Computed values

compound; space group; case; method; result; experimental value
Cu3Au-type Ir3V; -; -; PET-OMAD-S (machine-learned potential); "direction-averaged CLTE at 300 K 7.135 ppm/°C; thermodynamic Grüneisen parameter γ_th at 300 K 2.405; C_p at 300 K 96.04 J/(mol K); entropy S at T = 298.15 K 131.32 J/(mol K)"; -
ordered ZrSi0.5Ge0.5O4; I-4; -; PBEsol; "direction-averaged CLTE at 300 K 4.438 ppm/°C; thermodynamic Grüneisen parameter γ_th at 300 K 1.075; C_p at 300 K 104.64 J/(mol K); entropy S at T = 298.15 K 88.02 J/(mol K)"; -
BGa3N4; P-43m; -; PBEsol; "direction-averaged CLTE at 300 K 3.880 ppm/°C; thermodynamic Grüneisen parameter γ_th at 300 K 0.953; C_p at 300 K 128.64 J/(mol K); entropy S at T = 298.15 K 105.28 J/(mol K)"; -
fluorite cadmium difluoride (CdF2); Fm-3m; -; PBEsol; "direction-averaged CLTE at 300 K 17.45 ppm/°C; thermodynamic Grüneisen parameter γ_th at 300 K 2.026; C_p at 300 K 69.33 J/(mol K); entropy S at T = 298.15 K 82.65 J/(mol K)"; linear thermal expansion coefficient = 21 10⁻⁶/K (fluorite, 298 K), Grüneisen parameter = 2.446 (fluorite, 295 K), heat capacity = 66.99 J/(mol K) (fluorite, 295 K), standard entropy = 77.4 J/(mol K) (single crystal, 298 K)
rock salt burnt lime (CaO); -; -; PET-OMAD-S (machine-learned potential); "direction-averaged CLTE at 300 K 12.00 ppm/°C; thermodynamic Grüneisen parameter γ_th at 300 K 1.524; C_p at 300 K 43.10 J/(mol K); entropy S at T = 298.15 K 41.26 J/(mol K)"; linear thermal expansion coefficient = 13.6 10⁻⁶/K (293 to 1473 K), Grüneisen parameter = 1.27, heat capacity = 42.8 J/(mol K), standard entropy = 9.5 cal/(mol K) (298 K, heat capacity measurements)
AlB2 (aluminium diboride); P6/mmm; -; r2SCAN; "direction-averaged CLTE at 300 K 9.487 ppm/°C; thermodynamic Grüneisen parameter γ_th at 300 K 1.734; C_p at 300 K 48.12 J/(mol K); entropy S at T = 298.15 K 35.22 J/(mol K)"; heat capacity = 43.64 J/(mol K) (AlB2 type), standard entropy = 34.73 J/(mol K) (298.15 K)
Mo6PtSn; Pm-3; -; PBEsol; "direction-averaged CLTE at 300 K 5.933 ppm/°C; thermodynamic Grüneisen parameter γ_th at 300 K 1.899; C_p at 300 K 188.48 J/(mol K); entropy S at T = 298.15 K 244.40 J/(mol K)"; -
B1 zinc monoxide (ZnO); -; -; LDA; "direction-averaged CLTE at 300 K 12.51 ppm/°C; thermodynamic Grüneisen parameter γ_th at 300 K 2.082; C_p at 300 K 43.58 J/(mol K); entropy S at T = 298.15 K 46.42 J/(mol K)"; "ZnO (Fm-3m): linear thermal expansion coefficient = 15.9 10⁻⁶/K (nanostructure, 298 K, X-ray powder diffraction); ZnO (P63mc): Grüneisen parameter = 0.81; ZnO (zincite, P63mc): heat capacity = 40.25 J/(mol K) (298 K), standard entropy = 43.9 J/(mol K) (298 K)"
B1 thallium monochloride (TlCl); -; -; PBEsol; "direction-averaged CLTE at 300 K 35.57 ppm/°C; thermodynamic Grüneisen parameter γ_th at 300 K 1.947; C_p at 300 K 52.34 J/(mol K); entropy S at T = 298.15 K 111.84 J/(mol K)"; "TlCl (CsCl type (B2), Pm-3m): heat capacity = 50.92 J/(mol K) (298 K); TlCl (CsCl type, Pm-3m): Grüneisen parameter = 2.421 (298 K); TlCl (Pm-3m): standard entropy = 25.59 cal/(mol K) (298 K); TlCl (cubic, Pm-3m): linear thermal expansion coefficient = 52.7 10⁻⁶/K (single crystal)"
CsCl-type CoGa; -; at 6 gigapascals; r2SCAN; "direction-averaged CLTE at 300 K 9.742 ppm/°C; thermodynamic Grüneisen parameter γ_th at 300 K 1.948; C_p at 300 K 47.14 J/(mol K); entropy S at T = 298.15 K 54.38 J/(mol K)"; -
Al2Ru; I4/mmm; -; r2SCAN; "direction-averaged CLTE at 300 K 7.439 ppm/°C; thermodynamic Grüneisen parameter γ_th at 300 K 1.598; C_p at 300 K 64.71 J/(mol K); entropy S at T = 298.15 K 63.84 J/(mol K)"; Al2Ru (orthorhombic TiSi2 type, Fddd): heat capacity = 62.01 J/(mol K) (ceramic, 300 K, laser flash)
Cd2V2O7 (cadmium pyrovanadate); C2/m; -; r2SCAN; "direction-averaged CLTE at 300 K 3.608 ppm/°C; thermodynamic Grüneisen parameter γ_th at 300 K 0.453; C_p at 300 K 208.3 J/(mol K); entropy S at T = 298.15 K 250.1 J/(mol K)"; heat capacity = 223 J/(mol K) (320 K, differential scanning calorimetry)
ordered SiTe0.5S1.5; C2; -; r2SCAN; "direction-averaged CLTE at 300 K 9.277 ppm/°C; thermodynamic Grüneisen parameter γ_th at 300 K 0.510; C_p at 300 K 63.54 J/(mol K); entropy S at T = 298.15 K 81.66 J/(mol K)"; -
Ti4Pt4SiGe3; P-43m; -; r2SCAN; "direction-averaged CLTE at 300 K 6.736 ppm/°C; thermodynamic Grüneisen parameter γ_th at 300 K 1.583; C_p at 300 K 276.8 J/(mol K); entropy S at T = 298.15 K 349.6 J/(mol K)"; -
ordered CdTe0.25Se0.75; P-43m; -; PBEsol; "direction-averaged CLTE at 300 K 4.276 ppm/°C; thermodynamic Grüneisen parameter γ_th at 300 K 0.467; C_p at 300 K 48.38 J/(mol K); entropy S at T = 298.15 K 88.66 J/(mol K)"; -
ordered Hf0.5Zr0.5GeO4; I-4; -; PET-OMAD-S (machine-learned potential); "direction-averaged CLTE at 300 K 4.906 ppm/°C; thermodynamic Grüneisen parameter γ_th at 300 K 1.109; C_p at 300 K 109.56 J/(mol K); entropy S at T = 298.15 K 99.96 J/(mol K)"; -
xenotime YPO4; I41/amd; -; PET-OMAD-S (machine-learned potential); "direction-averaged CLTE at 300 K 4.670 ppm/°C; linear thermal expansion coefficient perpendicular to the c axis at 300 K 4.259 ppm/°C; linear thermal expansion coefficient parallel to the c axis at 300 K 5.490 ppm/°C; thermodynamic Grüneisen parameter γ_th at 300 K 0.826; C_p at 300 K 101.22 J/(mol K); entropy S at T = 298.15 K 94.68 J/(mol K)"; linear thermal expansion coefficient = 6.2 10⁻⁶/K (zircon, 293 to 1273 K, dilatometer), linear thermal expansion coefficient = 5.4 10⁻⁶/K (xenotime, high-temperature XRD), linear thermal expansion coefficient = 6 10⁻⁶/K (zircon, along c, 293 to 1293 K, high-temperature XRD), heat capacity = 99.24 J/(mol K) (298.15 K, experimental value quoted from Gavrichev et al. 2010), standard entropy = 93.84 J/(mol K) (298.15 K, experimental value quoted from Gavrichev et al. 2010)
AlRu2Sc; Fm-3m; -; PET-OMAD-S (machine-learned potential); "direction-averaged CLTE at 300 K 8.407 ppm/°C; thermodynamic Grüneisen parameter γ_th at 300 K 1.610; C_p at 300 K 92.64 J/(mol K); entropy S at T = 298.15 K 114.44 J/(mol K)"; -
Cd4As5P3; P2; -; r2SCAN; "direction-averaged CLTE at 300 K 8.606 ppm/°C; thermodynamic Grüneisen parameter γ_th at 300 K 0.748; C_p at 300 K 279.5 J/(mol K); entropy S at T = 298.15 K 426.8 J/(mol K)"; -
Ni2PtTe6; R-3; -; r2SCAN; "direction-averaged CLTE at 300 K 10.61 ppm/°C; thermodynamic Grüneisen parameter γ_th at 300 K 0.633; C_p at 300 K 220.68 J/(mol K); entropy S at T = 298.15 K 362.25 J/(mol K)"; -
C3CaCd2N6; C2/m; -; r2SCAN; "direction-averaged CLTE at 300 K 9.462 ppm/°C; thermodynamic Grüneisen parameter γ_th at 300 K 1.118; C_p at 300 K 208.2 J/(mol K); entropy S at T = 298.15 K 237.8 J/(mol K)"; -
rock-salt AgCl; Fm-3m; -; PBEsol; "direction-averaged CLTE at 300 K 27.17 ppm/°C; thermodynamic Grüneisen parameter γ_th at 300 K 2.320; C_p at 300 K 51.46 J/(mol K); entropy S at T = 298.15 K 95.14 J/(mol K)"; linear thermal expansion coefficient = 30 10⁻⁶/K (293 to 333 K), Grüneisen parameter = 2.08 (rock salt, 300 K), heat capacity = 50.8 J/(mol K) (298.15 K, evaluated compilation), standard entropy = 96.2 J/(mol K) (chlorargyrite, 298.15 K)
GaN (gallium mononitride); Cmc2_1; -; PBEsol; "direction-averaged CLTE at 300 K 3.732 ppm/°C; thermodynamic Grüneisen parameter γ_th at 300 K 0.813; C_p at 300 K 35.64 J/(mol K); entropy S at T = 298.15 K 33.00 J/(mol K)"; "GaN (P63mc): heat capacity = 35.2 J/(mol K), standard entropy = 36.4 J/(mol K) (at 298 K, by low-temperature heat-capacity calorimetry); GaN (hexagonal, P63mc): linear thermal expansion coefficient = 5.59 10⁻⁶/K"
CsCl-type caesium iodide (CsI); -; at 0.5 gigapascals; LDA; "direction-averaged CLTE at 300 K 32.73 ppm/°C; thermodynamic Grüneisen parameter γ_th at 300 K 1.948; C_p at 300 K 52.36 J/(mol K); entropy S at T = 298.15 K 114.72 J/(mol K)"; "CsI (B2, Pm-3m) at ambient pressure: standard entropy = 123.1 J/(mol K) (298.15 K); CsI (Pm-3m) at ambient pressure: linear thermal expansion coefficient = 50 10⁻⁶/K (298 to 323 K), Grüneisen parameter = 2 (expansion), heat capacity = 51.9 J/(mol K) (298 K)"
Ru3Si2Zr; P-3m1; -; PBEsol; "direction-averaged CLTE at 300 K 8.106 ppm/°C; thermodynamic Grüneisen parameter γ_th at 300 K 2.221; C_p at 300 K 138.00 J/(mol K); entropy S at T = 298.15 K 159.18 J/(mol K)"; -
ordered GaP0.4As0.6; I-4m2; -; r2SCAN; "direction-averaged CLTE at 300 K 5.250 ppm/°C; thermodynamic Grüneisen parameter γ_th at 300 K 0.715; C_p at 300 K 45.38 J/(mol K); entropy S at T = 298.15 K 60.18 J/(mol K)"; -
wurtzite aluminium nitride (AlN); P6_3mc; -; r2SCAN; "direction-averaged CLTE at 300 K 2.804 ppm/°C; thermodynamic Grüneisen parameter γ_th at 300 K 0.751; C_p at 300 K 29.76 J/(mol K); entropy S at T = 298.15 K 19.572 J/(mol K)"; linear thermal expansion coefficient = 4.3 10⁻⁶/K (wurtzite, ceramic, 293 to 473 K, hot-pressed), heat capacity = 30.6 J/(mol K) (wurtzite, 300 K), standard entropy = 4.8 cal/(mol K) (298.15 K)
rock salt baria (BaO); Fm-3m; -; PBEsol; "direction-averaged CLTE at 300 K 15.17 ppm/°C; thermodynamic Grüneisen parameter γ_th at 300 K 1.883; C_p at 300 K 48.28 J/(mol K); entropy S at T = 298.15 K 73.24 J/(mol K)"; linear thermal expansion coefficient = 17.8 10⁻⁶/K (mean), Grüneisen parameter = 1.555 (rock salt, 280 K), heat capacity = 48 J/(mol K) (298 K), standard entropy = 70.2 J/(mol K) (298 K)
zinc blende magnesium selenide (MgSe); F-43m; -; r2SCAN; "direction-averaged CLTE at 300 K 5.783 ppm/°C; thermodynamic Grüneisen parameter γ_th at 300 K 0.603; C_p at 300 K 45.96 J/(mol K); entropy S at T = 298.15 K 63.88 J/(mol K)"; "MgSe (phase not stated): standard entropy = 62.8 J/(mol K) (298 K); MgSe (rock salt, Fm-3m): heat capacity = 47.98 J/(mol K) (298 K)"
B2 CuPd; -; -; r2SCAN; "direction-averaged CLTE at 300 K 12.95 ppm/°C; thermodynamic Grüneisen parameter γ_th at 300 K 2.247; C_p at 300 K 49.50 J/(mol K); entropy S at T = 298.15 K 70.48 J/(mol K)"; -
In7Pt4Sn; P-43m; -; PET-OMAD-S (machine-learned potential); "direction-averaged CLTE at 300 K 12.81 ppm/°C; thermodynamic Grüneisen parameter γ_th at 300 K 2.019; C_p at 300 K 298.4 J/(mol K); entropy S at T = 298.15 K 516.5 J/(mol K)"; -
MoSi2-type FeAl2; I4/mmm; -; r2SCAN; "direction-averaged CLTE at 300 K 8.276 ppm/°C; thermodynamic Grüneisen parameter γ_th at 300 K 1.470; C_p at 300 K 63.03 J/(mol K); entropy S at T = 298.15 K 57.24 J/(mol K)"; FeAl2 (phase not stated): linear thermal expansion coefficient = 11.2 10⁻⁶/K (293 K)